Values from experiment

Measurements on CoH18OsC6S6N12 (R-3, hexagonal axes, 132 atoms per cell, diffraction) yield a unit-cell volume of 1567 Å³.

Measurements on PuRu2 (MgCu2 type, Fd-3m, Z = 8) yield a unit-cell volume of 417.8 Å³.

By experiment, one obtains for LiBiF6 (R-3, hexagonal axes, 24 atoms per cell, diffraction) a unit-cell volume of 325.2 Å³.

Measurements on CaV3O7 (Pnma, 44 atoms per cell, 219 K, diffraction) yield a unit-cell volume of 572.2 Å³.

Measurements on CdSe (zincblende, F-43m, Z = 4, 300 K) yield a unit-cell volume of 225 Å³.

By experiment, one obtains for CuZn (β, CsCl type, Pm-3m, 2 atoms per cell) a unit-cell volume of 25.77 Å³.

By experiment, one obtains for C5N6 (P3221, 66 atoms per cell, 150 K, diffraction) a unit-cell volume of 944.7 Å³.

Measurements on Na15Sn4 (I-43d, 76 atoms per cell, diffraction) yield a unit-cell volume of 2269 Å³.

Measurements on CaBiCO4F (Pmmn, 16 atoms per cell, diffraction) yield a unit-cell volume of 195.7 Å³.

By experiment, one obtains for KF (Fm-3m, 8 atoms per cell, single crystal) a unit-cell volume of 153.1 Å³.

Measurements on PtP2 (Pa-3, Z = 4) yield a unit-cell volume of 185.2 Å³.

By experiment, one obtains for Cs4Ga2Se5 (P-1, 22 atoms per cell, diffraction) a unit-cell volume of 801.6 Å³.